* Ba2MgAg (Amm2): r2SCAN average volume per atom 41 Å³/atom
* Pt6Ag2Zn (Fmmm), +3.6% biaxial strain in the (001) plane: HISS average volume per atom 16 Å³/atom
* NaSrSb (P6_3/mmc): r²SCAN+rVV10 average volume per atom 31 Å³/atom
* Ba3InIr2O9 (P6_3/mmc): r2SCAN average volume per atom 14 Å³/atom
* MoCoGe (Pnma), at 2 GPa: PET-MAD-S 1.6 (machine-learned potential) average volume per atom 13 Å³/atom
* TaW3Ni2 (Fmm2): r2SCAN average volume per atom 14 Å³/atom
* Ba3SrMg4 (P4/mmm), +1.5% uniaxial strain along [001]: r2SCAN average volume per atom 41 Å³/atom
* MnFeCo4Ni4 (Pmm2): r2SCAN (remark: doubtful) average volume per atom 11 Å³/atom
* BaSrF4 (I4_1/amd): r2SCAN average volume per atom 18 Å³/atom
* Hf3ZrTa4Nb8 (Pm-3m): PBEsol average volume per atom 18 Å³/atom
* RhIr8 (I4/mmm): r2SCAN average volume per atom 14 Å³/atom
* CsRbThSnS4 (P2/m): r²SCAN+SOC average volume per atom 31 Å³/atom
* Rb(NH3)2F (C2/c): r2SCAN average volume per atom 10 Å³/atom
* Ta2Cr3B4 (P2_1/c): r2SCAN average volume per atom 10 Å³/atom
* BaAg5 (P6/mmm): r2SCAN average volume per atom 23 Å³/atom [experiment: volume = 21.94 Å³/atom (diffraction)]
* Nb8Fe7CoSb8 (F-43m): r2SCAN average volume per atom 17 Å³/atom